Computed values

PET-MAD-S 1.6 (machine-learned potential) predicts that Te1 Zn1 (P6422) (uniaxially strained by +2.25% along [0001], zero transverse strain) (remark: without LO-TO splitting) has a top zone-centre optical mode of 184 cm-1. Experimentally, unstrained Te1 Zn1 (zinc blende, F-43m) has a highest zone-centre phonon of 177 cm⁻¹ (single crystal, 300 K, off-resonance Raman).
r2SCAN+rVV10 predicts that Pt1 S1 Se1 (P21/m) (remark: without LO-TO splitting) has a top zone-centre optical mode of 323 cm-1.
SevenNet-l3i5 (machine-learned potential) gives Ga1 Mn1 Rh1 (Pnma) (remark: not the ground state; without LO-TO splitting) a top zone-centre optical mode of 259 cm-1.
PBEsol predicts that Hg1 S1 Se1 Zn1 (P3m1) ((10-10)-plane biaxial strain: -4.5%) (remark: without LO-TO splitting) has a top zone-centre optical mode of 319 cm-1.
r²SCAN gives Eu1 H1 O5 S1 (P21/c) (remark: without LO-TO splitting) a top zone-centre optical mode of 3676 cm-1.
r²SCAN gives CuZnP4O12 (C2/c) (remark: without LO-TO splitting) a top zone-centre optical mode of 1333 cm-1.
BEEF-vdW gives B11 TiAg (P4/nmm) (uniaxially strained by +2.4% along [110], zero transverse strain) (remark: without LO-TO splitting) a top zone-centre optical mode of 287 cm-1.
B3LYP gives CdB2O4 (Cccm) (remark: without LO-TO splitting) a top zone-centre optical mode of 1233 cm-1.
r2SCAN+U gives Cr4 O9 V2 (P-3c1) (remark: without LO-TO splitting) a top zone-centre optical mode of 701 cm-1.
SevenNet-0 (machine-learned potential) predicts that Au1 La1 O1 S1 (Cmme) (remark: without LO-TO splitting) has a top zone-centre optical mode of 440 cm-1.
r²SCAN predicts that ScGaCO (R-3m) (on the lattice of ScAlCO) (remark: without LO-TO splitting) has a top zone-centre optical mode of 696 cm-1.
r²SCAN gives Ru4 Sn6 Y1 (I-42m) (remark: without LO-TO splitting) a top zone-centre optical mode of 260 cm-1.